First-principles data

At the r2SCAN+rVV10 level, TlRbBr₂ (space group Fm3̄m) shows a volume of 32.2 Å^3/atom.
At the r²SCAN level, IrCoB₂ (space group Pmc2₁) shows a density of 12.70 g/cc, an E_hull (compound itself excluded from the hull) of 103 meV atom⁻¹, a cohesive energy of the solid of 6.23 eV/atom and a DOS(E_F) of 0.20 per eV per atom.
According to GGA-PBEsol, fluorite CaF₂ (+3% biaxial strain in the (001) plane) has a density of 3.110 g/cc, a mean distance to the closest neighbouring atom of 2.385 Å, a shortest Ca–neighbor distance in the first coordination shell of 2.385 Å, a longest Ca–neighbour distance in the first coordination sphere of 2.385 Å and a relative change in the (001) interplanar spacing of -1.558 %. Measurements on unstrained CaF2 (fluorite, Fm-3m) find a density of 3.2 g/cm³ (specific gravity).
At the r²SCAN level, Mo₂MgO₇ (space group P2₁) shows a volume of 17.2 Å^3/atom. Measurements on Mo2MgO7 (P21/c) find a volume of 15.68 Å³/atom (diffraction).